Crystal; Space group; System; Functional; Remark; Result; experiment
monoclinic FrSnSbTe3; P21/m; -; r²SCAN+rVV10; -; "mean Bader atomic volume of francium 44.4 Å³; mean Bader atomic volume of tin 27.6 Å³; mean Bader atomic volume of antimony 24.7 Å³; mean Bader atomic volume of tellurium 46.0 Å³"; -
monoclinic Ge2WO5; P21/c; -; DFT-r2SCAN; -; E_form -1.74 eV/atom; -
Li2LuCu2Te4; R-3m; -; r²SCAN+D4; -; E_form -0.79 eV/atom; -
NdRh3B; Pm-3m; -; DFT-r2SCAN; -; "average self-force constant of Nd 143 N/m; average self-force constant of Rh 148 N/m; average self-force constant of B 178 N/m"; -
hexagonal HfMn3B2; P6/mmm; -; r²SCAN+SOC; -; "μ_orb of Hf (spins ∥ c) -0.008 Bohr magnetons; Hf orbital moment for magnetization along the a axis -0.030 Bohr magnetons"; -
Sr2Ag2PSb; P-6m2; at 2 GPa; DFT-r2SCAN; -; (V − V0)/V0 -3.694 %; -
cubic CuSc2Se4; Fd-3m; -; DFT-r2SCAN; -; K0 69 GPa; -
triclinic K2B4O7 (dipotassium tetraborate); P-1; -; r²SCAN+D3; -; calculated minimum direct band gap 5.64 eV; -
In2MnZnF6; Fm-3m; -2% uniaxial strain along [110]; PBEsol+U; -; mean atomic volume 14.4 Å³ per atom; -
half-Heusler titanium cobalt antimonide; -; Te-on-Sb substitution; r²SCAN with HSE06 band edges; further charges may be stable; "charge-state transition level (+/0) referenced to the VBM 1.37 eV; charge-state transition level (+/0) under the CBM 0.03 eV"; -
tetragonal Sr2Ag3Ga4Al; P-4m2; -; DFT-r2SCAN; -; K0 63 GPa; -
orthorhombic ordered W0.5Mo0.5S2; Cmm2; -; DFT-HSE06; -; "calculated minimum direct band gap 2.18 eV; calculated fundamental gap including spin–orbit effects 1.49 eV; calculated direct band gap with SOC 1.99 eV"; "W0.5Mo0.5S2 (alloy, P63/mmc): smallest direct gap = 1.86 eV (300 K, A exciton transition energy, exciton binding not added); W0.5Mo0.5S2 (alloy, P63/mmc): band gap = 1.4 eV (photoluminescence at ambient conditions)"
Pd(110)/cubic GaN(110); -; -; r²SCAN+rVV10; this method failed a lab check: work of separation; work of separation per unit area 2.22 J/m^2; -
monoclinic Sc4Mo2Sn3C3; C2/c; -; DFT-r2SCAN; -; maximum ρλ over the transport axes 66.5 ×10⁻¹⁶ Ω m²; -
cubic Sr2Mg6IrPt; Fm-3m; -; DFT-r2SCAN; -; "ωp 3.75 eV; rms Fermi velocity ⟨v_F²⟩^(1/2) 6.24 ×10⁵ m/s; λ × ρ0 25.0 ×10⁻¹⁶ Ω m²"; -
monoclinic Li2Sn(OH)6 (lithium hexahydroxostannate); P21/c; -; DFT-r2SCAN; -; "energy above the convex hull 0.0 meV/atom; atomisation energy per atom 3.98 eV/atom; calculated density 3.07 g cm⁻³; SOC-corrected formation energy -1.478 eV/atom"; -
orthorhombic ScOCl (scandium oxide chloride); Pmmn; Cl-on-O antisite; r²SCAN+rVV10 with HSE06 band edges; further charges may be stable; "no. of unpaired e⁻ (charge +1) 0.00; no. of unpaired e⁻ (charge 0) 1; no. of unpaired e⁻ (charge -1) 0.00"; -
2H-niobium(IV) sulfide; P63/mmc; -; PBEsol+DMFT; -; "largest paramagnetic-state d-shell local moment at long times 0.244 Bohr magnetons; maximum instantaneous local moment of a d shell 1.692 Bohr magnetons"; -
orthorhombic Cs5Am2S4ICl8; Immm; -; r²SCAN+rVV10; -; "mean Bader atomic volume of cesium 37.9 Å³; mean Bader atomic volume of americium 18.2 Å³; mean Bader atomic volume of sulfur 28.0 Å³; mean Bader atomic volume of iodine 60.7 Å³; mean Bader atomic volume of chlorine 33.1 Å³"; -
orthorhombic-I zirconium(IV) oxide; -; interstitial O; DFT-HSE06; -; "charge-state transition level (0/2−) referenced to the VBM 2.38 eV; charge-state transition level (0/2−) under the CBM 2.99 eV"; -
Ba3P4; Fdd2; -; r²SCAN+SOC; The undoped crystal's own electrons and holes change the coefficient by 10 μV/K or more up to 10¹⁸ per cm³ at 600 K and up to 10¹⁹ at 900 K, and the second set's often at heavier doping and lower temperature too. Those values, of which some even have their sign reversed, hang on the gap, and on giving electrons and holes the same relaxation time. r2SCAN usually makes a gap too narrow. HSE06 gives these bands a gap of 1.09 eV; "intrinsic Scc(600 K) -128 uV/K; intrinsic Scc(900 K) -235 uV/K"; -
cubic TaCoGe; F-43m; -; DFT-r2SCAN; -; "Co–Ge nearest-neighbor distance 2.45 Å; Ta–Co nearest-neighbor distance 2.45 Å"; -
K2BaMgSb2; Pmc21; -; r²SCAN+rVV10; -; "mean Bader atomic volume of potassium 24.5 Å³; mean Bader atomic volume of barium 30.1 Å³; mean Bader atomic volume of magnesium 9.6 Å³; mean Bader atomic volume of antimony 61.8 Å³"; -
tetragonal SrPd2Si2; I4/mmm; -; DFT-r2SCAN; -; "TCR at 300 K 0.36 % per K; ρ(77 K) 3.9 micro-ohm cm; 8 nm wire resistivity at 300 K along the best of three axes 29 micro-ohm cm; current-weighted electron mean free path at 300 K 5.4 nm; Drude relaxation time at 300 K 7.2 fs; electron thermal conductivity ke at 300 K (WF law) 31 W/m-K"; -
MgYPdAu; -; (110)-oriented slab, about 12 Å thick, with Cu for the outermost Au; WC; -; DOS within ~0.2 eV of EF 0.592 states/eV per atom; -
Cu2CdSnTe4; I-42m; -; DFT-PBEsol; -; E_form -0.17 eV/atom; -
tetragonal Ir3Pt; P4/mmm; (1 1 0) facet, 5.8 Å film; PET-MAD-S 1.6 (machine-learned potential); -; surface formation energy 2.68 J/m^2; -
tetragonal Cs3Mg2H7; I4/mmm; -; DFT-r2SCAN; -; "energy above the convex hull 35 meV/atom; atomisation energy per atom 2.13 eV/atom; calculated density 3.55 g cm⁻³"; -
Y2ScZr; P4mm; -; DFT-r2SCAN; -; "per-atom electron population of the occupied Y(4d) states 2.1; occupied Y 4d band center relative to the Fermi level -1.02 eV; per-atom electron population of the occupied Sc(3d) states 1.7; occupied Sc 3d band center relative to the Fermi level -0.88 eV; per-atom electron population of the occupied Zr(4d) states 3.1; occupied Zr 4d band center relative to the Fermi level -1.05 eV"; -
UH12C8O6; P-1; holes; r²SCAN+SOC; -; "300 K Seebeck coefficient when doped to 1e+18 carriers per cubic centimeter 688 uV/K; 300 K Seebeck coefficient when doped to 1e+19 carriers per cubic centimeter 490 uV/K; 300 K Seebeck coefficient when doped to 1e+20 carriers per cubic centimeter 295 uV/K; 300 K Seebeck coefficient when doped to 1e+21 carriers per cubic centimeter 116 uV/K"; -
orthorhombic BiInO3 (bismuth indate); Pna21; -; DFT-r2SCAN; -; "per-atom electron population of the occupied In(5p) states 0.7; mean energy of the filled indium 5p states measured from the valence band edge -3.50 eV; per-atom electron population of the occupied O(2p) states 5.0; mean energy of the filled oxygen 2p states measured from the valence band edge -2.37 eV"; -
monoclinic CaMgSi (calcium magnesium silicide); P21/m; -; DFT-r2SCAN; -; "second-order elastic constant C11 113 GPa; second-order elastic constant C12 24.5 GPa; second-order elastic constant C13 21.4 GPa; second-order elastic constant C22 116 GPa; second-order elastic constant C23 27.3 GPa; second-order elastic constant C33 104 GPa"; -